Simulation summary

K₂Bi₂Al₂O₇ (potassium bismuth aluminum oxide) (No. 164) by HSE06 hybrid DFT -> calculated bandgap 4.5 eV
Pt-Mn compound PtMn (No. 221), lattice fixed to that of NiMn by r2SCAN+SOC -> calculated bandgap 0.0 eV; vs experiment: unstrained PtMn (P4/mmm): band gap 0 eV (metallic, no gap)
Sr-Tl compound SrTl (No. 221), lattice fixed to that of SrCd by SCAN -> calculated bandgap 0.0 eV
MgHf3P4 (Pm-3m) by WC -> calculated bandgap 0.0 eV
RaSrCu₂O₄ (radium strontium copper oxide) (No. 123) by HSE06 hybrid DFT -> calculated bandgap 1.8 eV
GaSF (No. 160), 8 GPa by BLYP+D3(BJ) -> calculated bandgap 3.2 eV
ordered Hg₀.₂₅Cd₀.₅Zn₀.₂₅As (No. 4) by HSE06 hybrid DFT -> calculated bandgap 0.5 eV
Nb₁₀SrSiO₁₉ (No. 173) by HSE06 hybrid DFT -> calculated bandgap 1.2 eV
Zn2SeTe (R3m) by DFT (PBEsol) -> calculated bandgap 0.5 eV; vs experiment: ZnSe0.5Te0.5 (alloy, F-43m): band gap 2.3 eV
zircon-type YAsO₄ (No. 141) by DD-r2SCANH with spin-orbit coupling -> calculated bandgap 7.8 eV
Ta-Nb-Mo compound TaNb₂Mo₃ (No. 65) by DFT (PBEsol) -> calculated bandgap 0.0 eV
Cs₂RbAuF₆ (cesium rubidium gold fluoride) (No. 225) by HSE06 hybrid DFT -> calculated bandgap 3.1 eV
Mn₆GePo₄ (No. 129) by HSE06 hybrid DFT -> calculated bandgap 0.8 eV
ordered Mg₀.₄Zn₀.₄Cd₀.₂O (No. 44) by HSEsol -> calculated bandgap 2.7 eV
RbK₂InI₄ (rubidium potassium indium iodide) (No. 10) by r2SCAN+rVV10 -> calculated bandgap 3.2 eV
CsNa₂Au₃Sb₂ (cesium sodium gold antimonide) (No. 166) by HSE06 hybrid DFT -> calculated bandgap 0.6 eV